WSiC2 (space group P3m1) was studied in optB88-vdW, where its calculated band gap equals 0.00 eV.

NbSeS2 (space group P-1) was studied in r2SCAN+rVV10, where its volume equals 20.1 Å³ per atom.

In the lab, ZnO (P63mc) shows a Poisson's ratio of 0.348 (ceramic, 298 K, 1.8% porosity), a longitudinal speed of sound of 6.4 km/s (300 K) and a transverse speed of sound of 2835 m/s (ceramic, microwave sintered, extrapolated to zero porosity, ultrasonic velocity). In the lab, ZnO (wurtzite, P63mc) shows a Debye temperature of 416 K (calorimetric, low-temperature limit). Within DFT (PBEsol), rock-salt zinc oxide is found to have a Poisson's ratio (Hill average) of 0.335, a longitudinal speed of sound in a polycrystal of 6.354 km/s, a transverse speed of sound in a polycrystal of 3.163 km/s and an elastic Debye temperature of 494.4 K.

Within r2SCAN+rVV10, CsZnCl3 (space group Amm2) is found to have a density of 3.63 g/cm³, an energy above competing phases of 17 meV/atom and a cohesive energy of 3.12 eV/atom.

TiW2Al (space group P4/mmm) was studied in DFT (r2SCAN), where its volume equals 15.7 Å³ per atom.

K2BaPb (space group Pmmn) was studied in HSE06 with spin-orbit coupling, where its band gap by HSE06 with spin-orbit coupling equals 0.00 eV, its inversion energy by HSE06 (negative if inverted) equals 0.01 eV and its topological band gap by HSE06 equals 0.00 eV.

Li2MgS2 (space group P-3m1) was studied in DFT-LDA, where its depth of absorption at 30.4 nm by TDDFT equals 691.3 nm, its depth of absorption at 58.4 nm by TDDFT equals 28.4 nm, its reflectance at 30.4 nm by TDDFT equals 0.10 %, its reflectance at 58.4 nm by TDDFT equals 5.1 % and its depth of absorption at 30.4 nm over that at 58.4 nm equals 24.4.

Within hybrid DFT (HSE06), FeRuO4 (space group Cmmm) is found to have a band gap by HSE06 of 0.81 eV.

In the lab, Mo (Im-3m) shows a product of resistivity and mean free path of 6.2 10⁻¹⁶ Ω m² (film, 295 K, by Fuchs' model, Fuchs-Sondheimer fit of resistivity against thickness). In the lab, Mo (Im-3m) at ambient pressure shows a plasma energy of 7.5 eV. body-centered cubic molybdenum (at 15 GPa) was studied in AM05, where its density of states within about 0.2 eV of the Fermi level equals 0.603 states/eV per atom, its mean Fermi velocity equals 8.390 10⁵ m/s, its Drude plasma energy (mean over directions) equals 9.400 eV and its resistivity times mean free path, ρλ (mean over directions) equals 5.448 10⁻¹⁶ Ω m².

Within r2SCAN+rVV10, Ag2YBiS4 (space group R-3m) is found to have a formation energy of -0.94 eV per atom.

Within DFT (PBE), RhCoNiAl3 (space group P4mm) is found to have a density of states within about 0.2 eV of the Fermi level of 0.384 states/eV per atom, a spin polarisation near the Fermi level of 21.05 % and a largest spin moment on one atom of 0.540 μB.

NiHg2In2 (space group Pn-3m) was studied in DFT (r2SCAN), where its share of sunlight that a flat surface absorbs equals 28 %, its plasmonic quality −ε1/ε2 at 633 nm equals 0.59, its reflectance at 633 nm equals 64 %, its transmittance of daylight through a film 10 nm thick equals 25 %, its contrast of the reflectance between polarisations at 633 nm equals 0 points and its mean ε2 of the transitions between bands from 800 to 2500 nm equals 26.8.

Within DFT (PBE), L21 Rh2CuSn is found to have a net magnetic moment of 0.00 μB per atom.

Within r2SCAN+rVV10, BaGa2Te4 (space group Cccm) is found to have a hole mass in the heaviest direction of 0.96 mₑ, a holes' distance to the next band at their edge of 0.00 eV, an electrons' least distance to the next band, among the states near their edge of 1.34 eV, a holes' least distance to the next band, among the states near their edge of 0.00 eV, a distance from the electrons' edge to the other spin's of 0.00 eV and a distance from the holes' edge to the other spin's of 0.00 eV.

Within DFT-LDA, La2VRuO6 (space group P4/mmm) (remark: not the ground state; doubtful) is found to have a formation energy of -2.88 eV per atom.

Within r2SCAN+SOC, WMoNSi (space group Pmm2) (constrained to the WMoCSi lattice) is found to have a calculated band gap of 0.00 eV.

Within DFT (PBE), CeMn2B6 (space group Immm) is found to have a largest atomic moment of 0.97 μB, a magnetisation of 0.00 T, a size of the spin polarisation at Fermi level of 0.0 % and a lead of parallel spins over the best other order of -20 meV per magnetic atom.

AlBAs2 (space group P-4m2) (at 2 GPa) was studied in HSE06@PBE, where its calculated smallest direct gap equals 1.363 eV.

Within hybrid DFT (HSE06), Al5Hf3O9N3 (space group I2_13) is found to have a calculated band gap of 2.71 eV.

In the lab, ZrN (Fm-3m) shows a plasma energy of 8.08 eV (film, Drude-Lorentz fit to a published dielectric function). B1 zirconium nitride was studied in DFT (r2SCAN), where its density of states within about 0.2 eV of the Fermi level equals 0.324 states/eV per atom, its mean Fermi velocity equals 10.47 10⁵ m/s, its Drude plasma energy (mean over directions) equals 8.919 eV and its resistivity times mean free path, ρλ (mean over directions) equals 6.652 10⁻¹⁶ Ω m².

Within DFT (PBE), Pd4AuIn6 (space group P4/mmm) is found to have a volume of 19.9 Å³ per atom.

Within r2SCAN+rVV10, Cs2PtH2 (space group I4/mmm) is found to have a density of 6.12 g/cm³, an energy above competing phases of -24 meV/atom and a cohesive energy of 2.86 eV/atom.

Within DFT (r2SCAN), B2 ScCu (space group Pm-3m) is found to have a density of 5.32 g/cm³, an energy above competing phases of -44 meV/atom, a cohesive energy of 4.23 eV/atom and a states at Fermi level of 0.62 per eV per atom.

SrGaSn (space group P6_3mc) was studied in DFT (PBE), where its net magnetic moment equals 0.00 μB per atom.